DFT results

| Compound | Symmetry | System | experiment | Functional | Remark | Result |
|---|---|---|---|---|---|---|
| scandium niobium phosphide ScNbP₂ | No. 123 | - | - | TPSS | - | density of states N(E) averaged over approximately EF ± 0.2 eV 0.541 states/eV per atom; average vF 6.014 10⁵ m/s |
| MgAg2SiTeSe3 | Cm | - | - | DFT-LDA | doubtful: it includes the strain energy of another functional's geometry | enthalpy of formation -0.4 eV atom⁻¹ |
| Sc-Ir-Ag compound Sc₅IrAg₄ | No. 123 | - | - | r2SCAN meta-GGA | - | ⟨V_Bader⟩(Sc) 11.5 Å^3; ⟨V_Bader⟩(Ir) 27.0 Å^3; ⟨V_Bader⟩(Ag) 26.8 Å^3 |
| lanthanum gallium oxide La₃GaO | No. 221 | - | - | SevenNet-l3i5 (machine-learned potential) | without LO-TO splitting | highest optical phonon frequency at Γ 283 cm^-1 |
| Ag₁₃Ge₄₈Te₂₆Se₁₃ glass (at.%) | - | - | - | r²SCAN+rVV10 | a learned potential made the glass | mass per unit volume 5.808 g cm⁻³; elastic modulus 41.478 GPa; mean coordination number 3.740; bond length averaged over all bonds 2.646 angstrom; formation energy per atom 0.037 eV atom⁻¹ |
| Ba2IrO3 | Immm | - | - | r2SCAN meta-GGA | - | elastic shear modulus 51.8 GPa; Young's modulus E 134 GPa; Poisson's ratio 0.30; crystal density 8.17 g cm⁻³; hydrostatic bulk modulus 105 GPa; universal anisotropy index A^U 0.96 |
| bismuth ruthenium oxide BiRuO₄ | No. 7 | - | - | r²SCAN and PBEsol+U | - | elastic stiffness C46 -33.2 GPa |
| Sc-Cu-Bi compound Sc₃Cu₃Bi₄ | No. 220 | - | - | r2SCAN meta-GGA | - | per-atom electron population of the occupied Bi(6p) states 3.9; barycentre of the filled part of the Bi 6p band referenced to the valence band edge Ev -2.99 eV |
| calcium scandium iridium phosphide Ca₂ScIr₇P₃ | No. 8 | - | - | r2SCAN meta-GGA | - | per-atom electron population of the occupied Sc(3d) states 1.9; band center ε_3d − EF of occupied Sc states -2.55 eV; per-atom electron population of the occupied Ir(5d) states 8.0; band center ε_5d − EF of occupied Ir states -2.85 eV; per-atom electron population of the occupied P(3p) states 3.7; band center ε_3p − EF of occupied P states -5.10 eV |
| GeS₁₋ₓSeₓ (x = 0.625) | No. 62 | random mixed crystal | - | r²SCAN+rVV10 | - | mean atomic volume 23 Å³ per atom |
| rubidium cadmium plutonium oxide Rb₂CdPu₃O₁₂ | No. 2 | - | - | r²SCAN+U | - | shortest Pu–O distance 1.84 angstrom; shortest Cd–O distance 2.23 angstrom; shortest Rb–O distance 3.10 angstrom |
| ZrFeSi | P4/nmm | - | - | r2SCAN meta-GGA | - | σ_abs/V for a small spherical nanoparticle in water at λ = 400–700 nm 16 μm²/μm³; σ_abs/V for a small spherical nanoparticle in water at λ = 700–1350 nm 5.1 μm²/μm³ |
| Li₂In₂AlGe₂As | No. 36 | - | - | r2SCAN meta-GGA | - | elastic shear modulus 33 GPa; Young's modulus E 82 GPa |
| K3Cu3Nb2Se8 | C2/c | - | - | r²SCAN+rVV10 | - | elastic shear modulus 11 GPa; Young's modulus E 28 GPa |
| Ni-Au-Ag-Pb compound Ni₂AuAgPb₄ | No. 10 | - | - | PET-OMat-S (machine-learned potential) | - | mean atomic volume 23 Å³ per atom |
| GeS0.25Se0.75 | Pnma | random alloy | GeS0.25Se0.75 (alloy, Pnma): band gap 1.27 eV (nanostructure, diffuse reflectance) | HSE06 hybrid DFT | - | computed Eg^SOC 1.41 eV; computed bowing parameter b of the energy gap 0.04 eV |